Calculated properties

Q: What does hybrid DFT (HSE06) give for Br6LiRb2Rh [P-3m1, #164]?
A: The calculated least direct gap is 2.89 eV and the calculated band gap with spin-orbit coupling is 2.79 eV.

Task: estimate the DFT (r2SCAN) result for CaCl2H2Yb [P4mm, #99].
Answer: calculated least direct gap 0.57 eV and calculated band gap with spin-orbit coupling 0.16 eV

Q: What does hybrid DFT (HSE06) give for tetragonal ClLaO?
A: The calculated least direct gap is 5.70 eV and the calculated band gap with spin-orbit coupling is 5.66 eV.

Q: What does hybrid DFT (HSE06) give for Ge2O7Sn2 [P-1, #2]?
A: The calculated least direct gap is 3.11 eV and the calculated band gap with spin-orbit coupling is 3.08 eV.

Q: What does hybrid DFT (HSE06) give for CuC6H8O4·2H2O [P-1, #2]?
A: The calculated least direct gap is 4.63 eV.

Task: estimate the hybrid DFT (HSE06) result for AcCs2S4Y [P2/m, #10].
Answer: calculated least direct gap 3.24 eV, calculated band gap with spin-orbit coupling 3.17 eV and calculated least direct gap with spin-orbit coupling 3.17 eV

Q: What does hybrid DFT (HSE06) give for In2O4Ra [P21/m, #11]?
A: The calculated least direct gap is 3.50 eV, the calculated band gap with spin-orbit coupling is 3.34 eV and the calculated least direct gap with spin-orbit coupling is 3.50 eV.

Task: estimate the hybrid DFT (HSE06) result for RuO(SO4) [C2/c].
Answer: calculated least direct gap 2.30 eV

Q: What does hybrid DFT (HSE06) give for PoS2Y2 [P-3m1, #164]?
A: The calculated least direct gap is 2.77 eV, the calculated band gap with spin-orbit coupling is 1.43 eV and the calculated least direct gap with spin-orbit coupling is 2.05 eV.

Q: What does DFT (r2SCAN) give for Na2CuSi4O10 [P-1]?
A: The calculated least direct gap is 2.20 eV.

Task: estimate the hybrid DFT (HSE06) result for VAs2O7 [P21].
Answer: calculated least direct gap 3.09 eV

Task: estimate the hybrid DFT (HSE06) result for Ba2CmReO6 [Fm-3m, #225].
Answer: calculated least direct gap 1.34 eV

Task: estimate the hybrid DFT (HSE06) result for Sr2YNbO6 [P21/c].
Answer: calculated least direct gap 4.92 eV and calculated band gap with spin-orbit coupling 4.89 eV
In experiments on it, the band gap is 3.9 eV (powder, diffuse reflectance).

Task: estimate the hybrid DFT (HSE06) result for Hf2La2O5S2 [I4/mmm, #139].
Answer: calculated least direct gap 3.28 eV, calculated band gap with spin-orbit coupling 3.21 eV and calculated least direct gap with spin-orbit coupling 3.21 eV

Q: What does hybrid DFT (HSE06) give for TlPb2PuCl8 [Pmmm]?
A: The calculated least direct gap is 3.19 eV.

Task: estimate the hybrid DFT (HSE06) result for CdSe [Pmmn, #59].
Answer: calculated least direct gap 1.61 eV and calculated band gap with spin-orbit coupling 1.54 eV
When CdSe (P63mc) is measured, the band gap is 1.8 eV (0 K). When CdSe (phase not stated) is measured, the band gap is 1.74 eV (direct, approximate).

Q: What does hybrid DFT (HSE06) give for Ca2ClCuO2 [R-3m, #166]?
A: The calculated least direct gap is 4.28 eV and the calculated band gap with spin-orbit coupling is 4.18 eV.

Q: What does hybrid DFT (HSE06) give for MoNa5O5 [C2/m, #12]?
A: The calculated least direct gap is 1.95 eV.

Task: estimate the DFT (r2SCAN) result for CaCoHf2N4 [Cmcm, #63].
Answer: calculated least direct gap 0.57 eV and calculated band gap with spin-orbit coupling 0.42 eV

Task: estimate the hybrid DFT (HSE06) result for F6InKRb2 [Fm-3m, #225].
Answer: calculated least direct gap 7.79 eV and calculated band gap with spin-orbit coupling 7.52 eV

Q: What does r2SCAN+U give for Pr2CoPtO6 [P21/c] (remark: 4f levels left out)?
A: The calculated least direct gap is 2.32 eV and the calculated band gap with spin-orbit coupling is 2.21 eV.

Task: estimate the hybrid DFT (HSE06) result for Cu2EuS4Si [I-42m, #121].
Answer: calculated least direct gap 2.20 eV
Experiment gives Cu2EuS4Si (P3121) a band gap of 2.36 eV.

Q: What does hybrid DFT (HSE06) give for BaLa2In2Se7 [Pbam] (on the r2SCAN+rVV10 structure)?
A: The calculated least direct gap is 1.54 eV.

Q: What does DFT (r2SCAN) give for Ca2AlSbO6 [P21/c]?
A: The calculated least direct gap is 4.23 eV and the calculated band gap with spin-orbit coupling is 4.13 eV.